Sc3CrO6 (R-3, #148), calculated at 300 K by r²SCAN+U → lattice thermal conductivity (a) 19 W/(m K), lattice thermal conductivity (b) 19 W/(m K), lattice thermal conductivity (c) 18 W/(m K)
MnSc2VO6 (P1, #1), calculated at 600 K by r²SCAN+U → lattice thermal conductivity 3.9 W/(m K), isotopically pure lattice thermal conductivity 3.9 W/(m K), lattice thermal conductivity in 100 nm grains 3.1 W/(m K), lattice thermal diffusivity 1.1 mm²/s, isochoric heat capacity 3.46 MJ/(m³ K), heat capacity weighted anharmonic linewidth percent of frequency 4.9
Mg2FeNbO6 (R3, #146), calculated at 300 K by r²SCAN+U → lattice thermal conductivity (a) 7.7 W/(m K), lattice thermal conductivity (b) 7.7 W/(m K), lattice thermal conductivity (c) 7.8 W/(m K)
Nd4N2Se3 (C2/c, #15), calculated at 600 K by r2SCAN → lattice thermal conductivity (a) 1.0 W/(m K), lattice thermal conductivity (b) 1.1 W/(m K), lattice thermal conductivity (c) 1.1 W/(m K)
Ba2BiInSe5 (Cmc21, #36), calculated at 300 K by r²SCAN+rVV10 → lattice thermal conductivity 1.2 W/(m K), isotopically pure lattice thermal conductivity 1.3 W/(m K), lattice thermal conductivity in 100 nm grains 0.97 W/(m K), lattice thermal diffusivity 0.93 mm²/s, isochoric heat capacity 1.33 MJ/(m³ K), heat capacity weighted anharmonic linewidth percent of frequency 2.2
danburite (CaSi2B2O8), calculated at 300 K by r2SCAN → lattice thermal conductivity 7.0 W/(m K), isotopically pure lattice thermal conductivity 7.1 W/(m K), lattice thermal conductivity in 100 nm grains 4.7 W/(m K), lattice thermal diffusivity 3.1 mm²/s, isochoric heat capacity 2.24 MJ/(m³ K), heat capacity weighted anharmonic linewidth percent of frequency 1.1
Bi2TeO6 (P21/c), at 300 K by r2SCAN → lattice thermal conductivity (a) 4.9 W/(m K), lattice thermal conductivity (b) 1.7 W/(m K), lattice thermal conductivity (c) 2.6 W/(m K)
BaAl2S4 (P4/nbm, #125), calculated at 300 K by r²SCAN+rVV10 → lattice thermal conductivity (a) 2.8 W/(m K), lattice thermal conductivity (b) 2.8 W/(m K), lattice thermal conductivity (c) 12 W/(m K)
Sr2CuO2Cl2 (I4/mmm, #139), calculated at 300 K by r2SCAN → lattice thermal conductivity 4.1 W/(m K), isotopically pure lattice thermal conductivity 4.2 W/(m K), lattice thermal conductivity in 100 nm grains 3.3 W/(m K), lattice thermal diffusivity 1.9 mm²/s, isochoric heat capacity 2.11 MJ/(m³ K), heat capacity weighted anharmonic linewidth percent of frequency 2.5
ilmenite MgSnO3, calculated at 300 K by r2SCAN → lattice thermal conductivity (a) 14 W/(m K), lattice thermal conductivity (b) 14 W/(m K), lattice thermal conductivity (c) 13 W/(m K) [observed: MgSnO3 (phase not stated): thermal conductivity 0.0761 W/(cm K) (317.3 K, bulk density 5.18 g/cm3, water absorption 0.26%), thermal conductivity 8.08 W/(m K) (321.7 K, bulk density 5.18 g/cm3, water absorption 0.26%)]
Y2O3 (R-3c, #167), calculated at 300 K by r2SCAN → lattice thermal conductivity (a) 13 W/(m K), lattice thermal conductivity (b) 13 W/(m K), lattice thermal conductivity (c) 12 W/(m K) [observed: Y2O3 (Ia-3): thermal conductivity 14.8 W/(m K) (polycrystal, 99.99% dense, 295 K, laser flash), thermal conductivity 12.8 W/(m K) (295 K)]
Y3Sc2Al3O12 (Ia-3d, #230), calculated at 300 K by r2SCAN → lattice thermal conductivity 6.0 W/(m K), isotopically pure lattice thermal conductivity 6.1 W/(m K), lattice thermal conductivity in 100 nm grains 3.7 W/(m K), lattice thermal diffusivity 2.3 mm²/s, isochoric heat capacity 2.56 MJ/(m³ K), heat capacity weighted anharmonic linewidth percent of frequency 1.5 [observed: thermal conductivity 8.5 W/(m K) (garnet, 298 K, undoped)]